Computed values

Formula, Space group, Case, Method, Remark, Result, observed
Pb4AlSb3O13, R3m, -, r2SCAN, -, density-of-states mass of the electrons 0.29 mₑ; electron mass in the lightest direction 0.28 mₑ; electron mass in the heaviest direction 0.30 mₑ; electrons' distance to the next band at their edge 1.42 eV; density-of-states mass of the holes 10.04 mₑ; hole mass in the lightest direction 1.91 mₑ, -
ZrNbTe2I2, Imm2, -, r²SCAN+rVV10, -, formation energy -0.86 eV/atom, -
rock-salt BaS, Fm-3m, +2.4% biaxial strain in the (001) plane, PBE, -, "energy relative to the unstrained cell 10.53 meV/atom; mean in-plane stress, positive in tension 2.052 GPa", -
Ra2BaPoO6, Fm-3m, -, r2SCAN, -, density 7.92 g/cm³; energy above competing phases 4 meV/atom; cohesive energy 4.61 eV/atom, -
magnesium cadmium sulfide (MgCdS2), P3m1, +1.5% uniaxial strain along [0001], PBE+D3(BJ), -, volume 23.7 Å³/atom, -
lithium nickel ruthenium germanide (LiNiRuGe), Pnma, -, r2SCAN, -, density 8.37 g/cm³; cohesive energy 4.39 eV/atom; states at Fermi level 0.362 per eV per atom, -
iron iodide (FeI3), R-3, -, r²SCAN+rVV10, -, angle from collinear of the spiral's nearest spins that turn 84 °, -
LaPd2Si2, I4/mmm, -, r2SCAN, -, resistivity at 300 K of a square wire 8 nm wide in r2SCAN 17.9 μΩ cm, -
intermetallic WPt, Pmma, -, r2SCAN, -, "lowest plasma frequency of any direction 3.13 eV; highest plasma frequency of any direction 6.56 eV; root-mean-square Fermi velocity 5.11 10⁵ m/s; resistivity times mean free path 10.6 10⁻¹⁶ Ω m²; resistivity times mean free path, along the best axis 7.6 10⁻¹⁶ Ω m²; resistivity times mean free path, along the worst axis 23.4 10⁻¹⁶ Ω m²", -
MgHgSeTe, R3m, -, PBEsol, -, shear modulus (Hill average) 13.62 GPa; Young's modulus (Hill average) 36.87 GPa; elastic constant C11 69.31 GPa; elastic constant C12 35.72 GPa; elastic constant C13 27.46 GPa, -
intermetallic LaCo2, R3m, -, r2SCAN, -, volume 16.8 Å³/atom, -
CsBe2(BO3)F2, R32, -, r2SCAN, -, volume 13.6 Å³/atom, "volume 13.58 Å³/atom (293 K, diffraction)"
lead tin oxide (PbSn3O8), Cmmm, -, LAK, -, mean electron effective mass 0.17 m_e, -
TiSiO4, Cmmm, -, PBEsol, doubtful, mean electronic relative permittivity 5.740; long-wavelength refractive index (mean over directions) 2.396, -
zinc-blende BN, -, -, G0W0 with spin-orbit coupling, -, theoretical band gap 6.60 eV, "band gap 6.4 eV (zincblende, 300 K)"
nickel manganese vanadium oxide (NiMnVO5), C2/c, -, r²SCAN+U, -, largest atomic moment 3.38 μB; magnetisation 0.25 T; lead of parallel spins over the best other order -7.7 meV per magnetic atom, -
α-AlF3, -, at 10 GPa, PET-MAD-S 1.6+D3(BJ) (machine-learned potential), -, lowest optical phonon at the zone centre (negative if imaginary) 223.1 cm⁻¹; mean lattice thermal conductivity at 300 K 30.19 W/(m K); lattice thermal conductivity across the c axis at 300 K 25.52 W/(m K); lattice thermal conductivity along the c axis at 300 K 39.52 W/(m K); mean lattice thermal conductivity at 300 K with a single isotope of each element 30.19 W/(m K), "AlF3 (phase not stated): thermal conductivity 0.31 W/(m K) (cross-plane, 0.194-0.544 um film on sapphire)"
WSiC2, R3m, -, r2SCAN, -, volume 11.6 Å³/atom, -
Na2AgBi, Cmcm, -, "PET-OMAD, quasi-harmonic to first order (on a structure that the potential relaxed and DFT didn't)", -, mean linear thermal expansion at 300 K by a learned potential 33.0 10⁻⁶/K; mean Grüneisen parameter at 300 K by a learned potential 1.46; thermal expansion along a at 300 K by a learned potential 35.2 10⁻⁶/K; thermal expansion along b at 300 K by a learned potential 17.8 10⁻⁶/K; thermal expansion along c at 300 K by a learned potential 46.1 10⁻⁶/K, -
CdZnSe2, P-4m2, -, PBEsol, -, mean electron effective mass 0.07 m_e, -
intermetallic YPd2Ga, Fm-3m, -, r2SCAN, -, volume 17.8 Å³/atom, -
calcium bismuth telluride (CaBi2Te4), R-3m, -, HSE06 with spin-orbit coupling, -, theoretical band gap 0.31 eV, -
potassium lithium tungsten oxide (KLiWO4), P63, -, r2SCAN, -, volume 17.4 Å³/atom, -
LiCaBS3, P-62c, -, "r²SCAN, static, by perturbation theory", -, powder-averaged static d 6.00 pm/V; largest static d for like polarisations 8.70 pm/V, -